Al₃In₅P₄Sb₄ in #160, biaxially strained by -0.8% in the (0001) plane / HSE06 / calculated smallest valence-to-conduction band gap at the same k-point: 0.232 eV / E_strained − E_unstrained: 1.461 meV/atom / average in-plane stress (σxx + σyy)/2 (tensile > 0): -1.043 GPa
GaCuMg₂Se₄ in #121, uniaxial [110] strain of +0.8% / LDA / calculated smallest valence-to-conduction band gap at the same k-point: 0.865 eV
ScSbO₄ in #65, -3% (010) biaxial strain, out-of-plane dimension fixed / r2SCAN0 / calculated smallest valence-to-conduction band gap at the same k-point: 5.259 eV
Sr4Zr4O11 in Amm2 / HSE06 / calculated smallest valence-to-conduction band gap at the same k-point: 1.236 eV
RbAsTe₂ in #160 / PBEsol+D3(BJ) / calculated smallest valence-to-conduction band gap at the same k-point: 1.195 eV
tetradymite-type Bi₂Se₂Te, pressurized to 1.5 GPa / LDA / calculated smallest valence-to-conduction band gap at the same k-point: 0.491 eV; vs experiment: Bi2Se2Te (alloy, R-3m) at ambient pressure: band gap = 0.25 eV (ARPES at 10-80 K)
epsilon-molybdic anhydride, uniaxial [001] strain of -0.75% / r2SCAN+rVV10 / calculated smallest valence-to-conduction band gap at the same k-point: 3.213 eV; vs experiment: MoO3 (orthorhombic alpha-MoO3, Pnma): smallest direct gap = 3.2 eV (nanostructure, diffuse reflectance spectroscopy)
ScInNa₂S₄ in #164 / HSE06 / calculated smallest valence-to-conduction band gap at the same k-point: 3.162 eV / reciprocal of the direction-averaged inverse hole effective mass: 0.595 m0 / isotropic shear modulus μ (Hill approximation): 27.39 GPa / Young's modulus E in the Hill approximation: 70.27 GPa / elastic constant C11: 115.6 GPa / elastic constant C12: 35.50 GPa
GaNaAsH in #186, cell parameters taken from NaGaPH / WC / calculated smallest valence-to-conduction band gap at the same k-point: 1.660 eV
Hg₄CdSe₂Te₃ in #160, (11-20) surface plane, slab thickness = 9.0 Å / HSE12s (remark: doubtful: the cells may differ in a second way, such as a distortion that only some of them made, so their differences needn't come from the stated change) / calculated smallest valence-to-conduction band gap at the same k-point: 1.449 eV
ScAgS₂O₈ in #12 / HSE06 / calculated smallest valence-to-conduction band gap at the same k-point: 5.185 eV / median optical transition energy: 13.01 eV
CdSrBiAsO6 in R3 / HSE06 / calculated smallest valence-to-conduction band gap at the same k-point: 3.840 eV
Cs₂Ge₂BrCl₅ in #8 / evGW0@r2SCAN / calculated smallest valence-to-conduction band gap at the same k-point: 4.874 eV
Zn₃Mg₂SeTe₄ in #160 / HISS / calculated smallest valence-to-conduction band gap at the same k-point: 2.558 eV
CdCu₂GeSe₃Te in #8, uniaxial [010] strain of +1% / evGW@r2SCAN / calculated smallest valence-to-conduction band gap at the same k-point: 0.232 eV
BaIn4O7 in Pmmn / PBE0 / calculated smallest valence-to-conduction band gap at the same k-point: 3.705 eV / median optical transition energy: 10.41 eV